Calculated properties

formula, symmetry, system, experimental value, functional, result
omega-phase titanium, -, -, -, GFN1-xTB (tight binding), frequency of the lowest Γ-point optical mode (negative values denote imaginary frequencies) -35.12 cm⁻¹
L12 TiPt₃, "Pm-3m, cubic", -, -, PBEsol, frequency of the lowest Γ-point optical mode (negative values denote imaginary frequencies) 105.2 cm⁻¹; electronic MFP λ_e (T = 300 K) 44.30 nm
octalithium plumbate, "R-3, rhombohedral", -, -, PBEsol, frequency of the lowest Γ-point optical mode (negative values denote imaginary frequencies) 173.3 cm⁻¹; isotropic average of the lattice thermal conductivity tensor at 300 K 3.624 W m-1 K-1; κ_L perpendicular to c at 300 K 3.550 W m-1 K-1; lattice thermal conductivity parallel to c (300 K) 3.773 W m-1 K-1; lattice thermal conductivity (κ_xx + κ_yy + κ_zz)/3 at 300 K with one isotope per element 3.629 W m-1 K-1
calcium difluoride, "Fm-3m, cubic", -0.5% biaxial strain in the (001) plane, "unstrained CaF2 (Fm-3m): thermal conductivity = 10 W/(m K) (295 K); unstrained CaF2 (fluorite, Fm-3m): thermal conductivity = 9.71 W/(m K)", PBEsol, frequency of the lowest Γ-point optical mode (negative values denote imaginary frequencies) 258.9 cm⁻¹; isotropic average of the lattice thermal conductivity tensor at 300 K 10.34 W m-1 K-1; κ_L perpendicular to c at 300 K 10.41 W m-1 K-1; lattice thermal conductivity parallel to c (300 K) 10.21 W m-1 K-1; lattice thermal conductivity (κ_xx + κ_yy + κ_zz)/3 at 300 K with one isotope per element 10.39 W m-1 K-1
Ti3NbN4, Pm-3m, -, -, GFN1-xTB (tight binding), frequency of the lowest Γ-point optical mode (negative values denote imaginary frequencies) 151.9 cm⁻¹
Na₂SnPbI₆, "P4/mmm, tetragonal", at 3 GPa, -, PBEsol, frequency of the lowest Γ-point optical mode (negative values denote imaginary frequencies) -83.33 cm⁻¹
LaSF, P4/nmm, +1.5% biaxial strain in the (001) plane, -, PBEsol, frequency of the lowest Γ-point optical mode (negative values denote imaginary frequencies) 89.14 cm⁻¹; isotropic average of the lattice thermal conductivity tensor at 300 K 3.956 W m-1 K-1; κ_L perpendicular to c at 300 K 3.991 W m-1 K-1; lattice thermal conductivity parallel to c (300 K) 3.886 W m-1 K-1; lattice thermal conductivity (κ_xx + κ_yy + κ_zz)/3 at 300 K with one isotope per element 3.960 W m-1 K-1
W₂S₃Se, "P-3m1, trigonal", -, -, SevenNet-0+D3(BJ) (machine-learned potential), frequency of the lowest Γ-point optical mode (negative values denote imaginary frequencies) 15.62 cm⁻¹
MoTaC₂, "P-3m1, trigonal", -, -, r²SCAN, frequency of the lowest Γ-point optical mode (negative values denote imaginary frequencies) 141.9 cm⁻¹
AgSb, P-6m2, -, -, PBEsol, frequency of the lowest Γ-point optical mode (negative values denote imaginary frequencies) 54.52 cm⁻¹
Na₂HgO₂, "I4/mmm, tetragonal", -, -, PBEsol, frequency of the lowest Γ-point optical mode (negative values denote imaginary frequencies) 103.9 cm⁻¹; isotropic average of the lattice thermal conductivity tensor at 300 K 4.998 W m-1 K-1; κ_L perpendicular to c at 300 K 4.359 W m-1 K-1; lattice thermal conductivity parallel to c (300 K) 6.275 W m-1 K-1; lattice thermal conductivity (κ_xx + κ_yy + κ_zz)/3 at 300 K with one isotope per element 5.027 W m-1 K-1
CdAs2O6, P-31m, at 6 GPa, -, PET-OMat-S (machine-learned potential), frequency of the lowest Γ-point optical mode (negative values denote imaginary frequencies) 142.2 cm⁻¹; isotropic average of the lattice thermal conductivity tensor at 300 K 12.53 W m-1 K-1; κ_L perpendicular to c at 300 K 15.02 W m-1 K-1; lattice thermal conductivity parallel to c (300 K) 7.538 W m-1 K-1; lattice thermal conductivity (κ_xx + κ_yy + κ_zz)/3 at 300 K with one isotope per element 12.71 W m-1 K-1
YPt2Sn, Fm-3m, -, -, PBEsol, frequency of the lowest Γ-point optical mode (negative values denote imaginary frequencies) 42.24 cm⁻¹
cubic gallium monoarsenide, -, -1.2% uniaxial strain along [110], -, PBEsol, frequency of the lowest Γ-point optical mode (negative values denote imaginary frequencies) 264.0 cm⁻¹
CdZn₂SSe₂, "I-4m2, tetragonal", -, -, PET-OMat-S (machine-learned potential), frequency of the lowest Γ-point optical mode (negative values denote imaginary frequencies) 49.51 cm⁻¹
Pb2SnS2Se, I4/mmm, -, -, PET-OMat-S (machine-learned potential), frequency of the lowest Γ-point optical mode (negative values denote imaginary frequencies) -38.10 cm⁻¹
InScAl₂N₄, "I-4, tetragonal", -, -, PET-MAD-S 1.6 (machine-learned potential), frequency of the lowest Γ-point optical mode (negative values denote imaginary frequencies) 192.4 cm⁻¹; isotropic average of the lattice thermal conductivity tensor at 300 K 36.97 W m-1 K-1; κ_L perpendicular to c at 300 K 39.65 W m-1 K-1; lattice thermal conductivity parallel to c (300 K) 31.62 W m-1 K-1; lattice thermal conductivity (κ_xx + κ_yy + κ_zz)/3 at 300 K with one isotope per element 37.08 W m-1 K-1
LaPb₂TaO₆, "Fm-3m, cubic", -, -, SevenNet-0 (machine-learned potential), frequency of the lowest Γ-point optical mode (negative values denote imaginary frequencies) -209.7 cm⁻¹
L10 AuCu, "P4/mmm, tetragonal", +0.5% biaxial strain in the (001) plane, -, PBEsol, frequency of the lowest Γ-point optical mode (negative values denote imaginary frequencies) 144.8 cm⁻¹
AgCuTi, "P3m1, trigonal", -, -, EAM (force field), frequency of the lowest Γ-point optical mode (negative values denote imaginary frequencies) 73.57 cm⁻¹
CSi2N4, P21/m, -, -, GFN1-xTB (tight binding), frequency of the lowest Γ-point optical mode (negative values denote imaginary frequencies) 170.1 cm⁻¹
Ca₂ZnN₂, "I4/mmm, tetragonal", +1.6% biaxial strain in the (001) plane, -, PBEsol, frequency of the lowest Γ-point optical mode (negative values denote imaginary frequencies) 152.8 cm⁻¹; isotropic average of the lattice thermal conductivity tensor at 300 K 8.776 W m-1 K-1; κ_L perpendicular to c at 300 K 7.219 W m-1 K-1; lattice thermal conductivity parallel to c (300 K) 11.89 W m-1 K-1; lattice thermal conductivity (κ_xx + κ_yy + κ_zz)/3 at 300 K with one isotope per element 9.253 W m-1 K-1
WMoGe, P3m1, -, -, r²SCAN, frequency of the lowest Γ-point optical mode (negative values denote imaginary frequencies) 25.13 cm⁻¹
Zn2SSe, P3m1, -, -, LDA, frequency of the lowest Γ-point optical mode (negative values denote imaginary frequencies) 34.65 cm⁻¹
NiSi2, Fm-3m, -, -, r²SCAN, frequency of the lowest Γ-point optical mode (negative values denote imaginary frequencies) 318.1 cm⁻¹; electron-phonon coupling parameter 0.269; electronic MFP λ_e (T = 300 K) 14.25 nm
hcp La, P63/mmc, -, -, PET-OMat-S (machine-learned potential), frequency of the lowest Γ-point optical mode (negative values denote imaginary frequencies) 14.02 cm⁻¹
Al₂PAs, "R-3m, rhombohedral", -, -, r²SCAN, frequency of the lowest Γ-point optical mode (negative values denote imaginary frequencies) 128.5 cm⁻¹
NbTa₂CN₂, "P-6m2, hexagonal", -, -, PBEsol, frequency of the lowest Γ-point optical mode (negative values denote imaginary frequencies) 122.9 cm⁻¹; basal-plane resistivity due to electron-phonon scattering at 300 K 14.77 uOhm cm; c-axis resistivity due to electron-phonon scattering at 300 K 66.44 uOhm cm; electron-phonon coupling parameter 0.291; electronic MFP λ_e (T = 300 K) 7.420 nm
t-zirconium(IV) oxide, -, +3% uniaxial strain along [110], "unstrained ZrO2 (P42/nmc): thermal conductivity = 2.3 W/(m K) (TZP ceramic); unstrained ZrO2 (tetragonal (Y-TZP), P42/nmc): thermal conductivity = 3 W/(m K) (ceramic, yttria-stabilised); unstrained ZrO2 (tetragonal, P42/nmc): thermal conductivity = 2.5 W/(m K) (ceramic, 293 K, Y2O3-stabilised (Y-TZP))", PBEsol, frequency of the lowest Γ-point optical mode (negative values denote imaginary frequencies) 77.42 cm⁻¹; isotropic average of the lattice thermal conductivity tensor at 300 K 3.862 W m-1 K-1; κ_L perpendicular to c at 300 K 4.188 W m-1 K-1; lattice thermal conductivity parallel to c (300 K) 3.210 W m-1 K-1; lattice thermal conductivity (κ_xx + κ_yy + κ_zz)/3 at 300 K with one isotope per element 3.870 W m-1 K-1
Au₄In₅Ga₃, "P-43m, cubic", -, -, MACE-MPA-0 (machine-learned potential), frequency of the lowest Γ-point optical mode (negative values denote imaginary frequencies) 35.97 cm⁻¹
HfNbSi₂, "R-3m, rhombohedral", -, -, r²SCAN, frequency of the lowest Γ-point optical mode (negative values denote imaginary frequencies) 136.7 cm⁻¹
TaLuS₂, "P-6m2, hexagonal", -, -, PET-OMat-S (machine-learned potential), frequency of the lowest Γ-point optical mode (negative values denote imaginary frequencies) -41.72 cm⁻¹